Simulation summary

* (100) AlLa2Sb4 surface (P-4m2), outermost layer LaSb2, subsurface LaAlSb2: r²SCAN+rVV10 vacuum work function 3.84 eV
* Al3Cu10Ni (P3m1), at 4 GPa: r²SCAN V/N 11.8 Å^3/atom
* Ti2(SO4)3 (P-1): r²SCAN+U and HSE06 position of the strongest infrared absorption band 1113 cm-1, absolute infrared intensity of the most intense band 3197 km/mol, sum of IR intensities 18193 km/mol, max. polar LO freq. 1288 cm-1
* Ac2MgO6V (R-3): HSE06 maximum absolute local magnetic moment on V (atomic-sphere integration) 0.79 Bohr magnetons
* S5Sn2 (C2/m): PBEsol heat of formation -0.09 eV per atom
* LaO4Pd3 (Pm-3n): r²SCAN Bader partial charge averaged over La sites 2.11 e, Bader partial charge averaged over Pd sites 0.69 e, Bader partial charge averaged over O sites -1.05 e
* Zr3O2 (R-3c), (10-10) surface: r²SCAN surface energy σ 1.87 J/m2
* Ag2CdCl4 (I-42m): HSE06 computed band-gap energy 3.23 eV
* hexagonal tungsten bronze-type aluminum fluoride, F self-interstitial (F_i), under the most favorable growth conditions for the defect: r²SCAN with HSE06 band edges formation energy (E_F = E_g/2) 1.88 eV
* CrCs2O10P3 (P21/c): r²SCAN+U ΔE_hull 0.0 meV atom⁻¹, ρ 3.54 g/cm3
* tungstenite (tungsten disulfide) (P63/mmc), shear strain of +2.4% between the [11-20] and [1-100] directions: LDA computed smallest direct gap 1.847 eV; vs experiment: unstrained WS2 (P63/mmc): smallest direct gap = 1.97 eV (spectroscopic ellipsometry)
* Fe3Ni4Rh (Pmma): r²SCAN J_s 1.58 T, P(E_F) -58 %
* CoIr4Zn (P4/mmm): rVV10 (remark: doubtful) magnetocrystalline anisotropy energy (positive for an easy axis) 0.234 meV atom⁻¹, MAE per unit volume (positive for easy-axis anisotropy) 2.636 MJ/m³
* AgInTeS (I212121), +2% uniaxial strain along [100], other dimensions held: r²SCAN computed band-gap energy 0.66 eV
* MnMo5Rh6 (Cmmm): r²SCAN mean Mo Bader volume 13.5 Å³, mean Mn Bader volume 10.7 Å³, mean Rh Bader volume 15.8 Å³
* (10-10) CeGaMg surface (P-62m), outermost layer Ce, subsurface Ga: r²SCAN atom-projected moment m of the Ce atoms closest to the surface 1.18 Bohr magnetons